Tc
Ionization potential: 687 kJ/mol

Ho
Ionization potential: 581 kJ/mol

Cm
Ionization potential: 578 kJ/mol

Dy
Ionization potential: 573 kJ/mol

Mn
Ionization potential: 717 kJ/mol

S
Ionization potential: 1000 kJ/mol

Ce
Ionization potential: 534 kJ/mol

Pu
Ionization potential: 581 kJ/mol

Ni
Ionization potential: 737 kJ/mol

Tm
Ionization potential: 597 kJ/mol